First-principles data

alpha-antimony tritelluride / r2SCAN+rVV10 / isotropic shear modulus 20.2 GPa / isotropic Young's modulus 49.8 GPa / isotropic Poisson's ratio 0.232 / elastic constant C11 77.3 GPa / elastic constant C12 19.4 GPa / elastic constant C13 18.7 GPa; vs expt.: shear modulus = 18 GPa (polycrystal, 300 K, resonant ultrasound), Young's modulus = 45 GPa (polycrystal, 300 K, resonant ultrasound)